DFT results

In experiments on C2H5AgN2O5 (P21), the volume is 9.49 Å³/atom (150 K, diffraction). Within r2SCAN+rVV10, monoclinic glycine silver nitrate (P21) is found to have a volume of 9.1 Å³ per atom.
YGeNO2 (Imma) was studied in BEEF-vdW, where its volume equals 11.2 Å³ per atom.
orthorhombic V3O5F (Amm2) was studied in r2SCAN+U, where its energy above hull equals 6 meV/atom and its density equals 4.54 g/cm³.
Gadolinium-155 Mössbauer spectra of orthorhombic BaGd2ZnO5 (Pnma) was studied in r2SCAN, where its mean isomer shift against a source in SmPd3 equals 0.50 mm/s.
Within HSE06, monoclinic gallium niobate (P2/c) is found to have a density of 5.936 g/cm³, a mean distance to the nearest neighbour of 1.913 Å, a lattice constant a of 4.605 Å, a lattice constant b of 5.572 Å, a lattice constant c of 4.943 Å and a β of the conventional cell of 90.61 °.
Within HSE06, In9GaSn2 (P4/mmm) is found to have a density of states within about 0.4 eV of the Fermi level of 0.441 states/eV per atom.
Within r2SCAN, rhombohedral PbMgO3 (R3c) is found to have a volume of 12.1 Å³ per atom.
Within r2SCAN+rVV10 with HSE06 band edges, Cmcm Y3Ge4(001) on C2/c Nb2O5(100) (remark: this method failed a lab check: a barrier's change between two metals on one substrate) is found to have an electron barrier of 0.24 eV and a hole barrier of 3.86 eV.
Within r2SCAN, tetragonal Li4Pt (I4/m) is found to have a mean Bader charge (Li) of 0.84 e and a mean Bader charge (Pt) of -3.36 e.
hexagonal Ce3ZnAlS7 (P63) was studied in r2SCAN, where its energy above hull equals 17 meV/atom, its cohesive energy equals 5.08 eV/atom and its density equals 4.48 g/cm³.
Iridium-193 Mössbauer spectra of orthorhombic Sc2Ir3Si4 (Cmce) was studied in r2SCAN, where its mean isomer shift against Ir metal equals 0.46 mm/s.
Within r2SCAN, monoclinic SrGa2As2 (P2/m) is found to have an electron effective mass of 0.16 electron masses.
Within r2SCAN+rVV10, the (021) surface of triclinic (C4H4N2)(C2I2) (P-1) is found to have a surface energy of 0.17 J/m².
P21/m ZrSe3(001) on P-3m1 SrMg2As2(0001) was studied in r2SCAN+rVV10, where its work of separation equals 0.57 J/m², its shortest distance across equals 2.65 Å and its interface dipole equals 1.35 eV.
Within r2SCAN with spin–orbit coupling, orthorhombic BiCuZrS4 (Imma) (remark: The undoped crystal's own electrons and holes change the coefficient by 10 μV/K or more up to 10¹⁹ per cm³ at 600 K and up to 10²⁰ at 900 K, and the second set's often at heavier doping and lower temperature too. Those values, of which some even have their sign reversed, hang on the gap, and on giving electrons and holes the same relaxation time. r2SCAN usually makes a gap too narrow. HSE06 gives these bands a gap of 0.87 eV) is found to have a undoped Seebeck coefficient with scattering by density of states (300 K) of -418 μV/K, a undoped Seebeck coefficient with scattering by density of states (600 K) of -260 μV/K and a undoped Seebeck coefficient with scattering by density of states (900 K) of -198 μV/K.
Within PBEsol, NiCN2 (R-3m) (-4.5% biaxial strain in the (0001) plane, other dimensions held) is found to have a magnetic moment of 0.00 μB per atom.
monoclinic Am(SO4)(OH) (P21/c) was studied in r2SCAN, where its magnetisation equals 0.76 T.
Within GW (G0W0 from r2SCAN), Cs2S3 (Cmc21) (start: r²SCAN) is found to have a calculated band gap of 3.39 eV.
Within r2SCAN, tetragonal NaSrRuO4 (I4mm) is found to have an energy above hull of 47 meV/atom, a cohesive energy of 4.84 eV/atom and a density of 5.00 g/cm³.
cubic AgCr4SnSe8 (F-43m) (evaluated at temperature T = 600 K) was studied in r2SCAN, where its cubic forces at classical thermal displacements percent of harmonic equals 27, its four phonon percent of heat carrying phonons scattering equals 13 and its tunnelling percent of conductivity equals 12.
Within r2SCANh, Zn3Te2S (Cmc21) is found to have a calculated band gap of 2.64 eV.
tetragonal YFe2Si2B (P4/mmm) was studied in r2SCAN with spin–orbit coupling, where its orbital moments (spins along c, B) equals -0.002 μB and its orbital moments (spins along a, B) equals 0.001 μB.
Within r2SCAN+U, Ba2PrUO6 (I4/m) (remark: 4f levels left out) is found to have an energy above hull of 0.0 meV/atom, a density of 7.12 g/cm³ and a net moment without 4f moments of 0.00 μB per formula unit.
orthorhombic Cu8Zn2Al (Immm) was studied in r2SCAN, where its states at the Fermi level per eV per atom of its element (Cu 3d) equals 0.10, its states at the Fermi level per eV per atom of its element (Zn 3d) equals 0.008 and its states at the Fermi level per eV per atom of its element (Al 3p) equals 0.53.
Within r2SCAN, monoclinic strontium metatantalate (C2/m) is found to have an electron density of states mass of 1.8 m_e, an effective density of conduction states at 300 K of 5.9e+19 per cm³, a distance to the next conduction band of 0.47 eV, a hole mass of 2.0 m_e, a hole density of states mass of 2.9 m_e and an effective density of valence states at 300 K of 1.3e+20 per cm³.
hexagonal Ti4ZnSbN2 (P-6m2) was studied in r2SCAN, where its quadrupole coupling size (Sb) equals 280 MHz, its highest NQR line (Sb) equals 84.0 MHz, its field gradient Vzz (N) equals -0.19 ×10²¹ V/m², its field gradient's asymmetry (N) equals 0.00, its quadrupole coupling size (N) equals 0.094 MHz and its highest NQR line (N) equals 0.070 MHz.
Within BEEF-vdW, trigonal GaAl3N3As (P3m1) is found to have a calculated band gap of 0.00 eV.
Within r2SCAN+rVV10, monoclinic Y6AuTe3Se2 (C2/m) is found to have a resistivity times mean free path along worst axis of 42.3 ×10⁻¹⁶ Ω m².
Within r2SCAN, an orthorhombic Sc4AsS2(100) slab (Cmcm) (Sc4AsS2-terminated, with Sc4AsS2 beneath) is found to have a tensile surface stress averaged over directions of 0.8 N/m.
Within r2SCAN+rVV10 with HSE06 band edges, tin diselenide (0001) (P-3m1) with a rhodium(110) (Fm-3m) overlayer (remark: this method failed a lab check: a barrier's change between two metals on one substrate) is found to have an electron barrier of 0.16 eV and a hole barrier of 1.11 eV.
Within r2SCAN+rVV10, dimolybdenum boride (211) (I4/mcm) on barium hydride (100) (Pnma) is found to have a shortest distance across of 1.81 Å and an interface dipole of 1.81 eV.
Within r2SCAN with HSE06 band edges, the Bi_i defect in tetragonal AgBi4F13 (I-4) (remark: further charges may be stable) is found to have a zero phonon line (hole capture at charge +2) of 3.05 eV, a relaxation energy (hole capture at charge +2) of 1.36 eV, a mean phonon energy (hole capture at charge +2) of 35 meV, a lower bound on the Huang Rhys factor (hole capture at charge +2) of 39.0 and an emission peak if radiative (hole capture at charge +2) of 1.70 eV.